Simulation summary

r²SCAN gives MgSnSe2 (P4/mmm) a V/N of 24.3 Å3/atom. r²SCAN predicts that the random-alloy phase of V0.25In0.75N (P6_3mc, no. 186) has a V/N of 14.6 Å3/atom. r2SCAN+rVV10 gives orthorhombic Ba3Bi4Li4 (Immm, no. 71) a V/N of 30.1 Å3/atom. LDA predicts that SiTe (P63/mmc) has a V/N of 23.4 Å3/atom. r²SCAN predicts that MgPb5SSe5 (P2/m) has a V/N of 27.6 Å3/atom. r²SCAN gives Sr9In3O2 (P-3m1) a V/N of 31.6 Å3/atom. GGA-PBEsol predicts that Co4PtMn3 (R3m) (remark: doubtful) has a V/N of 11.1 Å3/atom. GGA-PBEsol gives rhombohedral As2Ga4In3P5 (R3m, no. 160) ((0001) plane strained biaxially by -1.5%) a V/N of 22.6 Å3/atom. r²SCAN predicts that MoFeRhPt (I-4m2) has a V/N of 14.1 Å3/atom. r²SCAN gives Ti2RhPtGa2 (P-6m2) a V/N of 15.0 Å3/atom. LDA predicts that hexagonal WSi2 (P6222) (-1% uniaxial strain along [0001]) has a V/N of 13.0 Å3/atom. Experiment gives unstrained WSi2 (I4/mmm) a volume of 13.48 Å³/atom (diffraction). r²SCAN predicts that MgZnSnGeN4 (Pc) has a V/N of 12.6 Å3/atom. GGA-PBEsol gives trigonal CrN4RuV2 (P3m1, no. 156) (uniaxial strain ε = -1.2% along [1-100]) a V/N of 8.5 Å3/atom. PET-OMat-S (machine-learned potential) gives ferroelectric LiNbO3 ((0001) plane strained biaxially by -1%) a V/N of 10.9 Å3/atom. As measured, unstrained LiNbO3 (R3c) has a volume of 10.61 Å³/atom (293 K, diffraction). GGA-PBEsol predicts that KLaTi2O6 (C2/m) (+1% uniaxial strain along [010]) has a V/N of 16.7 Å3/atom. r²SCAN gives tetragonal Ba3O6Ti2 (I4/mmm, no. 139) a V/N of 15.7 Å3/atom. r²SCAN predicts that tetragonal Hf2MgN2O (P4/nmm, no. 129) has a V/N of 11.1 Å3/atom. GGA-PBEsol gives cubic F3InTa (Pm-3m, no. 221) (remark: doubtful: a missing or small moment may come from starting with too little spin, or none) a V/N of 15.3 Å3/atom. GGA-PBEsol gives Ti2RuSi2 (P4/mbm) (-2.4% uniaxial strain along [100]) a V/N of 14.2 Å3/atom. r2SCAN+rVV10 predicts that SnNbI6 (C2/m) has a V/N of 41.7 Å3/atom. r²SCAN gives Zr4SnC2Bi (P-6m2) a V/N of 18.5 Å3/atom. GGA-PBEsol predicts that Ti2Sn3 (P4/m) has a V/N of 20.1 Å3/atom. r²SCAN predicts that Sc4NbP5 (P63/mmc) has a V/N of 18.1 Å3/atom. r²SCAN predicts that tetragonal Fe2Sb (P4/nmm, no. 129) has a V/N of 16.3 Å3/atom.